First-principles data

In experiments on MoSe2 (P63/mmc), the formation enthalpy is -234.2 kJ/mol (powder, 298.15 K, fluorine-combustion calorimetry). According to HSE06+D3(BJ), MoSe2 [P-3m1] (remark: doubtful: it includes the strain energy of another functional's geometry) has an energy of formation of -0.44 eV/atom. Experimentally, BeBr2 (Ibam) has a formation enthalpy of -369.9 kJ/mol (298 K). At the SCAN level, alpha-BeBr2 shows an energy of formation of -1.15 eV/atom. At the SevenNet-0 (machine-learned potential) level, trigonal VSn2Pt2S10 [#164] (remark: doubtful: it includes the strain energy of another functional's geometry) shows an energy of formation of -0.41 eV/atom. According to r²SCAN, tetragonal Ni4IrPd [#123] has an energy of formation of 0.06 eV/atom. According to r²SCAN+rVV10, monoclinic Sr2GaSnP [#11] has an energy of formation of -0.91 eV/atom. According to GGA-PBEsol, Sr2PdPtAs2 [Pc] has an energy of formation of -1.00 eV/atom. According to r²SCAN, rhombohedral CdCN2 [#166] has an energy of formation of -0.02 eV/atom. At the RPA@r²SCAN level, orthorhombic Cu3Zn2Al [#65] shows an energy of formation of -0.16 eV/atom. At the r²SCAN level, orthorhombic Ti3NbIr2 [#47] shows an energy of formation of -0.67 eV/atom. When CaF2 (Fm-3m) is measured, the formation enthalpy is -1225.9 kJ/mol (298 K). According to RPA@r²SCAN, Ni2In-type CaF2 [P63/mmc] has an energy of formation of -3.98 eV/atom. According to r²SCAN+rVV10, triclinic CoOs(NH3)6(SCN)6 [#2] has an energy of formation of -0.15 eV/atom. According to r²SCAN, hexagonal Mg15Zr [#187] has an energy of formation of 0.02 eV/atom. According to PET-MAD-S 1.6+D3(BJ) (machine-learned potential), rhombohedral SrGeF6 [#166] has an energy of formation of -3.38 eV/atom. At the r²SCAN+rVV10 level, C7H11O15S2Sc3 [P-1] shows an energy of formation of -1.43 eV/atom. At the r²SCAN level, orthorhombic Cu2AsS3 [#36] shows an energy of formation of -0.23 eV/atom. According to r²SCAN, GdZrF7 [P21] has an energy of formation of -4.18 eV/atom.